According to RPBE, Sc5Ge3 (space group P63/mcm) has an E_f of -0.8 eV atom⁻¹.

According to r2SCAN, IrIn3 (space group Pnma) (at 600 K) (remark: metallic, and in good metals electrons carry most of the heat; the lattice part leaves out scattering by electrons, so may be too high) has a lattice contribution to the thermal conductivity parallel to a of 1.1 W/mK, a b-direction phonon thermal conductivity kph of 1.3 W/mK and a LTC along the c-axis of 0.97 W/mK.

At the r2SCAN level, orthorhombic YHf2N3 (space group Immm) shows an optical absorption per unit volume of a small spherical particle in water between 400 and 700 nm of 59 μm²/μm³ and an optical absorption per unit volume of a small spherical particle in water between 700 and 1350 nm of 1.2 μm²/μm³.

According to optB88-vdW, trigonal Ir2CoPdSi2 (space group P3m1) (biaxially strained by -3% in the (0001) plane) has a near-Fermi-level density of states (DOS, window half-width ≈ 0.4 eV) of 0.648 states/eV per atom, a spin polarisation in the vicinity of the Fermi level of -29.55 % and a largest local magnetic moment (spin contribution) of 1.263 μB.

At the HSE06+SOC level, conduction electrons in tetragonal WOCl4 (tungsten oxytetrachloride) (space group I4) shows a Seebeck coefficient α for a doping density of 1e+18/cm³ at room temperature of -626 uV/K, a Seebeck coefficient α for a doping density of 1e+19/cm³ at room temperature of -428 uV/K, a Seebeck coefficient α for a doping density of 1e+20/cm³ at room temperature of -236 uV/K and a Seebeck coefficient α for a doping density of 1e+21/cm³ at room temperature of -86 uV/K.

At the r2SCAN level, tetragonal Zr12ZnAl3 (space group P4/mmm) shows a density of electronic states at εF of 0.80 per eV per atom.

According to PBEsol, Na2Li2ZrO4 (space group C2/m) has a V/N of 12 Å³ per atom.

At the HSE06 level, orthorhombic BaCu2S2 shows an E_f of -1.1 eV atom⁻¹.

At the r2SCAN level, tetragonal Ga2AlPAs2 (space group I-4m2) (1 GPa) shows a calculated bandgap energy of 1.8 eV.

According to HLE16, tetragonal Rb2KTcO4 (space group I-4) (5 GPa) has a calculated bandgap energy of 0.8 eV.

According to r²SCAN with HSE06 band edges, an aluminum-for-zirconium substitution (Al_Zr) in ferroelectric orthorhombic zirconia (in the growth limit that most favours this defect) (remark: further charges may be stable) has a formation energy at the VBM for charge state +1 of 1.40 eV, a formation energy at the VBM for charge state 0 of 2.70 eV and a formation energy at the VBM for charge state -1 of 3.84 eV.

According to r2SCAN, MgGa2SeSTe2 (space group P1) has an E_f of -0.8 eV atom⁻¹.

According to rVV10, an ultrathin sheet of tetragonal Cu2CrSe4 (space group I-42m) (3 monolayers) has a cleavage energy Ecl of 0.5 J m⁻².

At the HSE06 level, a vacant yttrium site (Va_Y) in A-type yttrium oxide (space group P-3m1) shows a (2+/+) CTL above the VBM of 0.49 eV, a (2+/+) CTL below the CBM of 5.26 eV, a (+/-) CTL above the VBM of 1.38 eV, a (+/-) CTL below the CBM of 4.37 eV, a (-/3-) CTL above the VBM of 1.61 eV and a (-/3-) CTL below the CBM of 4.13 eV.

According to r2SCAN, orthorhombic ErRhSi (space group Pnma) has an axial strain εa (%) at a volume strain of 1% of 0.32, a percent change in lattice parameter b per 1% change in volume of 0.27 and a percent c-axis strain at 1% volumetric strain of 0.41.

According to r²SCAN with HSE06 band edges, a vacant gallium site (Va_Ga) in tetragonal MgGa2GeN4 (space group I-42m) (in the growth limit that most favours this defect) has a defect formation energy E^f for a mid-gap Fermi level of 7.55 eV.

At the r2SCAN level, Ba4CuAg3 (space group Pmm2) (remark: metallic, and in good metals electrons carry most of the heat) shows a K/G of 2.11, a compressional wave velocity of 2.56 km s⁻¹, a shear sound velocity of 1.38 km s⁻¹, an average sound speed v_avg of 1.54 km s⁻¹, a Debye temperature of 140 K and a minimal lattice thermal conductivity (k_min) of 0.27 W/mK.

At the r2SCAN level, a statistically disordered mixed crystal of CaRu0.5Sn0.5O3 (space group Pnma) shows an average sphere-integrated spin moment magnitude per Ru atom of 1.14 μB and an average sphere-integrated spin moment magnitude per O atom of 0.08 μB.

According to r2SCAN, orthorhombic MnFeAlB2 (space group Amm2) (remark: metallic, and in good metals electrons carry most of the heat) has a K/G of 1.30, a compressional wave velocity of 8.25 km s⁻¹, a shear sound velocity of 5.08 km s⁻¹, an average sound speed v_avg of 5.60 km s⁻¹, a Debye temperature of 797 K and a minimal lattice thermal conductivity (k_min) of 2.3 W/mK.

At the r2SCAN level, monoclinic Rh4Zn5Ge (space group C2/m) shows a number of 4d electrons per rhodium atom in filled states of 8.7, an occupied Rh 4d band center relative to the Fermi level of -2.50 eV, a number of 3d electrons per zinc atom in filled states of 10, an occupied Zn 3d band center relative to the Fermi level of -7.41 eV, a number of 4s electrons per germanium atom in filled states of 1.4 and an occupied Ge 4s band center relative to the Fermi level of -9.87 eV.

According to r2SCAN, monoclinic Ca5P8 (space group C2/m) has a mass density of 2.54 g cm⁻³, an energy above the convex hull of competing phases of -43 meV per atom and an atomization energy per atom of 3.97 eV atom⁻¹.

At the r2SCAN level, orthorhombic Y2FeSn6 (space group Cmmm) shows a d ln M/d ln V of 0.77 and a bulk modulus B of 64.0 GPa.

At the r²SCAN+rVV10 level, triclinic C7H17NO7S (space group P-1) shows an electron DOS mass mde of 1.1 m0, an effective DOS Nc (T = 300 K) of 2.9e+19 per cm³, an energy difference between the first and second conduction bands of 0.56 eV, a mh* (DOS) of 22 m0, an effective density of states in the valence band at room temperature of 2.5e+21 per cm³ and an energy separation between the two highest valence bands of 0.23 eV.

According to r2SCAN, Ir2Ga (space group Cmc21) has a bulk resistivity times mean free path along the axis where the product is largest of 17.4 ×10⁻¹⁶ Ω m².

At the r²SCAN+rVV10 with HSE06 band edges level, an Ag (100) (Fm-3m) contact to CoCr2O4 (100) (Fd-3m) (remark: this method failed a lab check: a barrier's change between two metals on one substrate) shows a Schottky barrier Φn of 1.69 eV and a Schottky barrier Φp of 2.17 eV.

According to HSEsol, tetragonal AgCd2InSe4 (space group I-42m) has a magnetic moment per atom of 0.0 Bohr magnetons per atom.

At the r²SCAN+SOC level, hole-type charge carriers in cubic BeTe (beryllium telluride) (space group F-43m) shows a Seebeck coefficient α for a doping density of 1e+18/cm³ at room temperature of 438 uV/K, a Seebeck coefficient α for a doping density of 1e+19/cm³ at room temperature of 245 uV/K, a Seebeck coefficient α for a doping density of 1e+20/cm³ at room temperature of 90 uV/K and a Seebeck coefficient α for a doping density of 1e+21/cm³ at room temperature of 28 uV/K.

According to PBEsol, the tetragonal Zr2Rh2GeTe(103) surface (space group P-4m2) (remark: may be polar) has a surface energy σ of 1.8 J m⁻².

According to r²SCAN+rVV10 with HSE06 band edges, I on Te's site in rock-salt BaTe (space group Fm-3m) (in the growth that favours it most) has a formation energy at the VBM for charge state +1 of -2.14 eV and a formation energy at the VBM for charge state 0 of 0.12 eV.

At the PBEsol level, GdCu2 (space group Imma) shows a unit cell dimension a of 4.279 Å, a cell parameter along the b axis of 6.755 Å, a c of 7.210 Å, a mass density of 9.062 g cm⁻³, a mean distance to the closest neighbouring atom of 2.621 Å and an average distance between Gd and its 16 nearest neighbours of 3.140 Å. In the lab, GdCu2 (Imma) shows a = 4.32, b = 6.858, c = 7.33 Å (orthorhombic, distorted AlB2-type, diffraction, on the paper's own axes).

At the r2SCAN level, tetragonal Al4NPAs2 (space group I-4) shows a V/N of 18 Å³ per atom.

According to r2SCAN, monoclinic Ba2Ni2Sb2N (space group C2/m) has a size of the Ni NMR quadrupolar coupling CQ of 6.75 MHz, a highest ν_NQR(Ni) of 3.43 MHz, a principal EFG component Vzz at the Sb site of -11.3 ×10²¹ V/m², an electric field gradient asymmetry η at the antimony nucleus of 0.79, a size of the Sb NMR quadrupolar coupling CQ of 149 MHz and a highest ν_NQR(Sb) of 40.8 MHz.